Simulation summary

## AgTi$_4$S$_8$ (space group R$\bar{3}$m, rhombohedral)
DFT-r2SCAN results
real part of the dielectric constant at a wavelength of 633 nm: 5.8
absorptive part ε$_2$ of the complex permittivity for 633 nm light: 8.8

## Si (space group Ia$\bar{3}$, cubic), at 6 GPa
DFT-PBEsol results
polycrystalline longitudinal sound velocity: 8.521 km/s
S-wave velocity of the polycrystalline material: 4.776 km/s
Debye temperature from elastic constants: 616.3 K
experimental value: Si (Fd-3m) at ambient pressure: transverse speed of sound 5.84 km/s (approximate); Si (Ia-3) at ambient pressure: Debye temperature 517 K (polycrystal, calorimetric, low-temperature heat capacity); Si (cubic, Fd-3m) at ambient pressure: longitudinal speed of sound 8.98 km/s (0 K)

## BaAg2PuCl8 (space group P-1)
r²SCAN+rVV10 shifted to the HSE06 gap results
calculated absorption onset relative to the band gap: 0.01 eV
direct-transition absorption onset at α = 10 × 10⁴ cm⁻¹: 4.98 eV
direct absorption coefficient at 589 nm: 2.2 per μm
photovoltaic efficiency limit of a 0.5 μm film from direct optical transitions: 30.9 %

## Cu$_3$PS$_4$ (space group P$\bar{4}$3m, cubic)
vdW-DF-cx results
polycrystalline longitudinal sound velocity: 5.415 km/s
S-wave velocity of the polycrystalline material: 2.609 km/s
Debye temperature from elastic constants: 336.7 K

## Sb$_3$Ga$_2$N$_4$As (space group R3m, rhombohedral), on the lattice of In3Ga2N4As
DFT-PBEsol results
remark: without LO-TO splitting
highest phonon wavenumber at q = 0 (without LO–TO splitting): 579 cm⁻¹

## alpha-CuN$_3$, on the r2SCAN structure
PBEsol-1/2 results
calculated E$_{gap}$: 2.2 eV
experimental value: band gap 4.17 eV

## ZnSc$_2$GeN$_4$ (space group I$\bar{4}$2m, tetragonal), on the lattice of ZnGa2GeN4
N12 results
G$_H$: 35.20 GPa
aggregate Young's modulus Y (VRH): 101.0 GPa
elastic constant C$_{11}$: 275.6 GPa
elastic constant C$_{12}$: 251.4 GPa
elastic constant C$_{13}$: 240.0 GPa

## TlNdMo2O8 (space group P4/nnc), at 300 K
DFT-r2SCAN results
ω at 50% κ$_{ph}$ accumulation (100 nm grains): 93 cm⁻¹
ω at 90% κ$_{ph}$ accumulation (100 nm grains): 321 cm⁻¹

## Ba$_2$LaTaO$_6$ (space group R$\bar{3}$, rhombohedral), -0.75% uniaxial strain along [1-100]
DFT-r2SCAN results
remark: doubtful
reciprocal of the direction-averaged inverse hole effective mass: 1.678 m0

## NaFeV$_2$O$_7$ (space group C2, monoclinic)
DFT-HSE06 results
maximum absolute local magnetic moment on Fe (atomic-sphere integration): 4.06 Bohr magnetons

## Ge$_5$As$_2$Te$_8$ (space group P$\bar{3}$m1, trigonal)
HSE06 with spin–orbit coupling results
undoped thermopower at room temperature with ∇T along a: 180 μV K⁻¹

## MoCrAl$_2$B$_2$ (space group Amm2, orthorhombic)
DFT-r2SCAN results
imaginary dielectric function ε$_2$ (interband only) at 3 eV: 19
imaginary dielectric function ε$_2$ (interband only) at 5 eV: 15

## NiTaO$_4$ (space group I4$_1$md, tetragonal)
r²SCAN+U results
pressure derivative of the band gap: 17.4 meV/GPa
calculated dE_g/d ln V: -3.29 eV
calculated hydrostatic deformation potential of the lowest direct gap (dE/d ln V): -3.61 eV
slope of ln(magnetic moment) vs. ln(volume): 1.63
bulk modulus of elasticity: 189 GPa

## MgHg3S2Se2 (space group Fmm2)
DFT-r2SCAN results
V/N: 27 Å³ per atom

## Hf$_2$Zr$_4$Pt$_3$Rh$_3$ (space group Pmmm, orthorhombic), 1 + 1 superlattice
DFT-r2SCAN results
V/N: 18 Å³ per atom

## Hf3PtS2Se6 (space group P2/m), -0.5% uniaxial strain along [010]
HSE06+D3 results
lattice parameter a: 6.306 Å
unit-cell edge length b: 3.662 Å
unit-cell parameter c: 12.39 Å
mass per unit volume: 7.364 g/cm³
mean NN distance: 2.561 Å
shortest Pt–X distance (X in the first shell): 2.411 Å